First-principles data

Within r2SCAN+rVV10, C6H5N3O (P21/c) is found to have an energy above the hull (EAH) of 166 meV per atom, an E<sub>coh</sub> per atom of 5.19 eV atom⁻¹ and a density of 1.57 g/cc.
triclinic C<sub>18</sub>H<sub>18</sub>N<sub>2</sub>O<sub>2</sub> (#2) was studied in r2SCAN+rVV10, where its energy above the hull (EAH) equals 163 meV per atom, its E<sub>coh</sub> per atom equals 5.04 eV atom⁻¹ and its density equals 1.35 g/cc.
monoclinic As1 K2 Na1 O4 (#11) was studied in r²SCAN, where its energy above the hull (EAH) equals 0.0 meV per atom, its E<sub>coh</sub> per atom equals 4.02 eV atom⁻¹ and its density equals 3.05 g/cc.
Within r²SCAN, tetragonal Ce2 In1 Ni2 (#127) (remark: One compound that might be among its lowest competing phases, Ce11Ni4In9 (from the Materials Project, space group Cmmm, with 24 atoms in its primitive cell), went uncalculated, so the energy above the hull may be too low) is found to have an energy above the hull (EAH) of 0.0 meV per atom.
trigonal Br1 Gd2 H2 I3 (#156) was studied in r2SCAN+rVV10, where its energy above the hull (EAH) equals 4 meV per atom, its E<sub>coh</sub> per atom equals 3.86 eV atom⁻¹, its density equals 6.23 g/cc and its ΔE<sub>f</sub> with SOC equals -1.461 eV atom⁻¹.
cubic Br6 K2 Na1 V1 (#225) was studied in r2SCAN+U+rVV10, where its energy above the hull (EAH) equals 36 meV per atom and its density equals 3.47 g/cc.
orthorhombic Cl3 Fe1 K1 (#62) was studied in r2SCAN+U, where its energy above the hull (EAH) equals 0.0 meV per atom and its density equals 2.80 g/cc.
tetragonal Gd2 Mo1 O8 Ti1 (#82) was studied in r²SCAN, where its energy above the hull (EAH) equals 0.0 meV per atom, its E<sub>coh</sub> per atom equals 6.63 eV atom⁻¹ and its density equals 6.47 g/cc.
Within r2SCAN+U, monoclinic K3 O6 Ra2 U1 (#12) is found to have an energy above the hull (EAH) of 0.0 meV per atom and a density of 6.18 g/cc.
Sb2XeF16 (P-1) was studied in r2SCAN+rVV10, where its energy above the hull (EAH) equals 0.0 meV per atom, its E<sub>coh</sub> per atom equals 2.91 eV atom⁻¹, its density equals 4.04 g/cc and its ΔE<sub>f</sub> with SOC equals -1.859 eV atom⁻¹.
triclinic In2 S2 Se1 Si1 (#2) was studied in r2SCAN+rVV10, where its energy above the hull (EAH) equals 107 meV per atom, its E<sub>coh</sub> per atom equals 3.70 eV atom⁻¹ and its density equals 4.30 g/cc.
C17H15N3 (P-1) was studied in r2SCAN+rVV10, where its energy above the hull (EAH) equals 178 meV per atom, its E<sub>coh</sub> per atom equals 5.16 eV atom⁻¹ and its density equals 1.40 g/cc.
bixbyite indium oxide (#206) was studied in r²SCAN, where its energy above the hull (EAH) equals 0.0 meV per atom, its E<sub>coh</sub> per atom equals 4.51 eV atom⁻¹ and its density equals 7.04 g/cc. Measurements on In2O3 (Ia-3) find a cohesive energy of 4.4626 eV per atom (cubic, 0 K) and a density of 7.179 g/cm³ (D5_3).
Within r2SCAN+rVV10, orthorhombic O1 S3 Sn4 (#31) is found to have an energy above the hull (EAH) of 118 meV per atom, an E<sub>coh</sub> per atom of 3.88 eV atom⁻¹, a density of 4.89 g/cc and a ΔE<sub>f</sub> with SOC of -0.629 eV atom⁻¹.
Within r²SCAN, orthorhombic scandium vanadate (#63) is found to have an energy above the hull (EAH) of 13 meV per atom, an E<sub>coh</sub> per atom of 6.47 eV atom⁻¹ and a density of 3.40 g/cc. In the lab, ScVO4 (I41/amd) shows a density of 3600 kg/m³.
Within r2SCAN+rVV10, rhombohedral Na1 Np1 Po2 (#166) (remark: Three compounds that might be among its lowest competing phases, Np5Po3 (structure by analogy, space group P6_3/mcm, with 16 atoms in its primitive cell), Np3Po4 (structure by analogy, space group I-43d, with 14 atoms in its primitive cell) and Np2Po3 (structure by analogy, space group I-42d, with 40 atoms in its primitive cell), went uncalculated, so the energy above the hull may be too low) is found to have an energy above the hull (EAH) of 0.0 meV per atom.
Within r²SCAN, monoclinic F7 Rb3 Y1 (#8) is found to have an energy above the hull (EAH) of 41 meV per atom, an E<sub>coh</sub> per atom of 4.38 eV atom⁻¹ and a density of 3.62 g/cc.
orthorhombic Se2 Tb2 Te1 (#71) was studied in r2SCAN+rVV10 (remark: 4f levels left out), where its energy above the hull (EAH) equals 24 meV per atom, its density equals 6.29 g/cc and its ΔE<sub>f</sub> with SOC equals -2.001 eV atom⁻¹.
orthorhombic Ni1 O8 Sr4 Ta1 (#65) was studied in r2SCAN+U, where its energy above the hull (EAH) equals 0.0 meV per atom, its density equals 6.18 g/cc and its ΔE<sub>f</sub> with SOC equals -2.903 eV atom⁻¹.
monoclinic Bi7 O21 Ta1 Ti4 (#5) was studied in r²SCAN, where its energy above the hull (EAH) equals 0.0 meV per atom, its E<sub>coh</sub> per atom equals 5.37 eV atom⁻¹, its density equals 8.35 g/cc and its ΔE<sub>f</sub> with SOC equals -2.162 eV atom⁻¹.
Within r²SCAN, triclinic O7 Pb4 Rb2 (#2) is found to have an energy above the hull (EAH) of 0.0 meV per atom, an E<sub>coh</sub> per atom of 3.78 eV atom⁻¹, a density of 7.40 g/cc and a ΔE<sub>f</sub> with SOC of -1.199 eV atom⁻¹.
Within r²SCAN, Hf2ON2 (I4/mmm) is found to have an energy above the hull (EAH) of 46 meV per atom, an E<sub>coh</sub> per atom of 7.45 eV atom⁻¹, a density of 7.70 g/cc and a ΔE<sub>f</sub> with SOC of -2.422 eV atom⁻¹.
orthorhombic Ba3 Na4 P4 (#71) was studied in r2SCAN+rVV10, where its energy above the hull (EAH) equals 0.0 meV per atom, its E<sub>coh</sub> per atom equals 3.22 eV atom⁻¹ and its density equals 3.69 g/cc.
orthorhombic Ba1 O4 Sc2 (#62) was studied in r²SCAN, where its energy above the hull (EAH) equals 50 meV per atom, its E<sub>coh</sub> per atom equals 6.62 eV atom⁻¹ and its density equals 5.17 g/cc.